Within optB88-vdW, Au2AgIn [I4/mmm] is found to have an electronic DOS in a window of about ±0.2 eV centered on the Fermi energy of 0.326 states/eV per atom and a mean Fermi velocity ⟨vF⟩ of 11.90 10⁵ m/s.
trigonal rubidium hexafluorozirconate [P-3m1, No. 164] was studied in r2SCAN, where its VB1–VB2 splitting equals 0.00 eV.
A Se monovacancy in monoclinic W2SeS3 [Pm, No. 6] was studied in DD-RSH-CAM, where its (0/−) charge transition level above the VBM equals 1.09 eV and its (0/−) charge transition level below the CBM equals 0.48 eV.
As measured, MnPd2Sn (Fm-3m) has an ordered moment of 4.23 μB (for Mn, magnetic and neutron diffraction study). Within OFR2, L21 MnPd2Sn is found to have an electronic DOS in a window of about ±0.2 eV centered on the Fermi energy of 0.419 states/eV per atom, a mean Fermi velocity ⟨vF⟩ of 7.229 10⁵ m/s, a spin polarization near EF of -12.61 % and a maximum local spin moment of 3.987 μ_B.
Within r2SCAN + SOC, CoNi6Cu2 [P-6m2] is found to have a spin magnetisation of 0.67 T.
Within r2SCAN+U+rVV10, MoF4 [P1] is found to have a highest phonon frequency ω_max of 719 cm⁻¹, a frequency of the uppermost LO branch as q → 0 of 715 cm⁻¹, a mean phonon frequency of 325 cm⁻¹, a Debye temperature from the mean phonon frequency of 623 K, a maximum phonon gap width Δω_max of 45 cm⁻¹ and a zero-point energy (ZPE) of 60.4 meV per atom.
orthorhombic AgFeSeO4 [Imma, No. 74] was studied in r2SCAN+U+rVV10, where its D_calc equals 5.78 g/cm^3 and its energy above the convex hull of competing phases equals 230 meV per atom.
Within r2SCAN, tetragonal MnPt3 [I4/mmm, No. 139] is found to have a mean imaginary part of the interband dielectric function from 800 to 2500 nm of 53.
Pnma NiGe(101) on Pnma BaSi2O5(100) was studied in r2SCAN+rVV10 with HSE06 band edges (remark: this method failed a lab check: a barrier's change between two metals on one substrate), where its n-type SBH equals 3.23 eV and its p-type SBH equals 3.45 eV.
Within r2SCAN+rVV10, monoclinic C7H5CuN4S [P2_1/c, No. 14] is found to have a shear elastic modulus of 6.5 GPa, a Young's modulus of 17.2 GPa, a Poisson's ratio of 0.33, a D_calc of 2.03 g/cm^3, a bulk modulus of 16.1 GPa and an elastic anisotropy index Aᵁ of 3.5.
Within r2SCAN+U, trigonal RbSrNpCl6 [P-31c, No. 163] is found to have a distance to the convex hull of 60 meV per atom and a D_calc of 3.14 g/cm^3.
Within r2SCAN, WZ aluminum arsenide (calculated at 600 K) is found to have a cutoff frequency for 50% of the phonon heat transport in 100 nm grains of 99 cm⁻¹ and a cutoff frequency for 90% of the phonon heat transport in 100 nm grains of 156 cm⁻¹.
cubic La4AsS3 [Pm-3m, No. 221] was studied in r2SCAN+rVV10, where its ε2 at 3 eV excluding the intraband (Drude) term equals 3.2 and its ε2 at 5 eV excluding the intraband (Drude) term equals 5.0.
Within r2SCAN, the 155Gd Mössbauer spectrum of tetragonal GdYbV2O8 [I-4m2, No. 119] is found to have a gadolinium isomer shift δIS (rel. to source in SmPd3 matrix) of 0.58 mm/s, a quadrupolar coupling constant at the Gd nucleus of 4.00 mm/s, an electric field gradient (EFG) Vzz at gadolinium nuclei of 9.08 ×10²¹ V/m² and an EFG asymmetry (Gd) of 0.01.
Within r2SCAN, monoclinic dicalcium hexaborate [P2_1/c, No. 14] is found to have a minimum boron–oxygen bond distance d_min of 1.36 angstrom and a minimum calcium–oxygen bond distance d_min of 2.34 angstrom.
Ca2Ru5B4 [Fmmm] was studied in r2SCAN (remark: metallic, and in good metals electrons carry most of the heat), where its B/G ratio equals 2.73, its longitudinal sound velocity equals 6.04 km s⁻¹, its vt equals 3.00 km s⁻¹, its average sound velocity equals 3.37 km s⁻¹, its Debye temperature θD equals 418 K and its lower limit of lattice thermal conductivity equals 1.2 W m-1 K-1.